Simulation summary

Calculations on the (001) surface of ZnAl2SeS3 (P1) (ending in half a plane of Al over Se, from the bulk band edges) with HSE06 yield a VBM depth below vacuum of 7.2 eV.

Calculations on cubic PbVO₃ (Pm3̄m) with r²SCAN+U yield a density of states at the Fermi energy of 0.30 per eV per atom.

Calculations on magnesium ferrite (MgFe₂O₄) (I4̄3d) with r2SCAN yield a net magnetic moment μ of 0.0 μ_B/atom. In experiments on MgFe2O4 (spinel, Fd-3m), the saturation moment per atom is 0.157 μB (0 K).

Calculations on Ba₆PTe₂I₃ (C2/m) with r²SCAN+rVV10 yield a Ba 5d projected DOS at the Fermi level (states/eV per Ba atom) of 0.69, a P 3p projected DOS at the Fermi level (states/eV per P atom) of 0.042, a Te 5s projected DOS at the Fermi level (states/eV per Te atom) of 0.001, a Te 5p projected DOS at the Fermi level (states/eV per Te atom) of 0.035 and an I 5p projected DOS at the Fermi level (states/eV per I atom) of 0.031.

Calculations on Na₃TaSeS₃ (Cm) with HSE06 (remark: doubtful) yield a directional harmonic mean hole mass ⟨1/mh*⟩⁻¹ of 2.039 m_e.

Calculations on a neutral Pt-on-Sc antisite (Pt_Sc) in ScPt₃Al₂ (P6₃/mmc) (48 atoms per supercell) with r2SCAN yield a DOS within ~0.4 eV of EF of 0.290 states/eV per atom.

Calculations on the (100) surface plane of Cd₃₁SnSe₂₄S₈ (P1) with r2SCAN yield an E_surf of 0.3 J m⁻².

Calculations on CuAgAl₂Te₄ (P1) with PET-MAD-S 1.6 (machine-learned potential) yield a transverse sound velocity vt of the polycrystalline aggregate of 1.814 km/s and an elastic Debye temperature θD of 196.8 K.

With PBEsol, we obtain for TiAsH (F4̄3m) (remark: without LO-TO splitting) a highest Γ-point phonon frequency of 318 cm⁻¹.

Calculations on NaPVO₄ (I4̄) with PBEsol yield a DOS within ~0.2 eV of EF of 0.708 states/eV per atom, a spin polarization near the Fermi level of 100 % and a maximum site-projected spin moment of 2.205 Bohr magnetons.

With r²SCAN+U+rVV10, we obtain for KSr₂TiCl₈ (P2/m) a distance to the convex hull of 83 meV per atom and a crystal density of 2.57 g/cm3.

With r²SCAN, quasi-harmonic to first order, we obtain for VMoMn₂Si₂ (P6̄2m) an αV/3 at 300 K (r2SCAN) of 8.7 ×10⁻⁶ K⁻¹, a mean αL (r²SCAN, 300–1000 K) of 9.6 ×10⁻⁶ K⁻¹, an average Grüneisen parameter at 300 K (r2SCAN) of 1.52 and a thermal pressure coefficient αK_T at 300 K calculated with r²SCAN of 4.20 MPa/K.

Calculations on a Si vacancy (V_Si) in γ-yttrium disilicate (P2₁/c) with r²SCAN with HSE06 band edges yield a number of unpaired electrons per defect of charge +2 of 0.00, a number of unpaired electrons per defect of charge +1 of 1, a number of unpaired electrons per defect of charge 0 of 0.00, a number of unpaired electrons per defect of charge -2 of 0.00, a number of unpaired electrons per defect of charge -3 of 1 and a number of unpaired electrons per defect of charge -4 of 0.00.

With PBEsol, we obtain for TaVIr₂ (I4̄m2) (constrained to the TaCoIr₂ lattice) a min. optical phonon freq. at Γ (imag. as negative) of 131.7 cm⁻¹.

With HSE06, we obtain for actinium phosphide (AcP) (Fm3̄m) a calculated smallest direct band-gap energy Eg,dir of 0.72 eV, a calculated E_gap with SO coupling of 0.45 eV, a crystal density of 6.88 g/cm3 and a signed distance to the hull of all other phases (positive above) of -234 meV per atom.

Calculations on HfP₂O₆ClF (P3m1) with HSE06+D3 yield a crystal density of 3.582 g/cm3, an average nearest-neighbor distance of 1.600 Å, a cell length a of 5.407 Å, an average F nearest-neighbor distance of 1.539 Å and an average Cl nearest-neighbor distance of 1.977 Å.

With v2-sregTM, we obtain for V₆MoFe (P4/mmm) (+0.8% (001) biaxial strain) a DOS within ~0.2 eV of EF of 1.035 states/eV per atom.

Calculations on KTbS2 (R-3m) with PBEsol yield a cell length a of 4.014 Å, a cell length c of 21.71 Å, a crystal density of 4.311 g/cm3, an average nearest-neighbor distance of 2.848 Å and a minimum atomic pair distance r_min of 2.744 Å. When it is measured, a = 4.051, c = 21.87 Å (α-NaFeO2 type, X-ray diffraction).

Calculations on Nb₃W₁₃ (Amm2) with r2SCAN yield a maximum ρλ over the transport axes of 11.6 ×10⁻¹⁶ Ω m².

Calculations on Y2Rh3Sn5 (Cmc21) with r2SCAN yield a V/N of 21 Å³/atom. Experiment gives it a volume of 20.57 Å³/atom (diffraction).

With r²SCAN+DMFT at 600 K with a fixed double counting, we obtain for MgMnGe (Pnma) (double counting: fixed, bands: r2scan, kelvin: 600) a relative resistivity variation (assumed scattering rate 1/τ → 0.1/τ) of 1 %, a paramagnetic PF (DMFT, 600 K) of 0.3 μW/(cm K²) and a paramagnetic DMFT electronic thermal conductivity at 600 K of 5.2 W/(m K).

With HSE06, we obtain for Co₂PuBr₈ (C2/m) a magnitude of the largest Pu magnetic moment within atomic spheres of 4.14 Bohr magnetons and a magnitude of the largest Co magnetic moment within atomic spheres of 2.58 Bohr magnetons.

With HSE06, we obtain for C₂₀H₁₀Cl₂N₂ (C2/c) a calculated smallest direct band-gap energy Eg,dir of 2.38 eV and a calculated E_gap with SO coupling of 2.34 eV.

With GW (G₀W₀@r²SCAN), we obtain for KBBF (KBe₂(BO₃)F₂) (R32) a calculated smallest direct band-gap energy Eg,dir of 10.14 eV, a QP renormalization factor Z_VBM of 0.83 and a quasi-particle pole strength at the conduction band bottom of 0.90. As measured, it has an optical gap of 9.7 eV (7 K, lowest).

With PBEsol, we obtain for the (110) surface plane of Zr₅Ru₄Cu (P4/mmm) (4.6 Å slab) a DOS within ~0.2 eV of EF of 0.811 states/eV per atom.

With r²SCAN with the coupling to phonons, we obtain for CaIn (Pm-3m) (spin-orbit: if heavy) a Sommerfeld coefficient γ (r2SCAN, SOC-corrected where applicable) of 3.11 mJ/(mol K²).

Calculations on Sc₃TaPt₁₂ (P4/mmm) with r2SCAN yield an elastic modulus c11 of 336 GPa, an elastic modulus c12 of 180 GPa, an elastic modulus c13 of 181 GPa, an elastic modulus c33 of 330 GPa, an elastic modulus c44 of 128 GPa and an elastic modulus c66 of 129 GPa.

Calculations on MoNiRu (P2₁/m) with r2SCAN yield an absolute value of the nuclear quadrupole coupling constant of nickel of 6.37 MHz, a Ni NQR frequency ν_NQR (highest line) of 3.19 MHz, a zz component of the Ru electric-field-gradient tensor in its principal axis system of -2.60 ×10²¹ V/m², a η of the EFG at Ru of 0.57, an absolute value of the nuclear quadrupole coupling constant of ruthenium of 28.9 MHz and a Ru NQR frequency ν_NQR (highest line) of 8.20 MHz.

With PBEsol, we obtain for Y₂CrRu₂ (Immm) a calculated band gap of 0.0 eV.

Calculations on LaSi₂TaO₈ (I4̄m2) with evGW0@PBEsol yield a calculated lowest direct band-gap energy E_dir of 5.287 eV.

Calculations on CaRhCu (Pnma) with r2SCAN yield a crystal density of 6.31 g/cm3, a signed distance to the hull of all other phases (positive above) of 184 meV per atom, an energy of cohesion of 3.97 eV atom⁻¹ and a total density of states (TDOS) at EF of 0.58 per eV per atom.

Calculations on Al₅GaTe₆ (Cm) with rVV10 (remark: doubtful: it relaxed to a cell whose proportions differ from the given one's by over 8%) yield a V/N of 32 Å³/atom.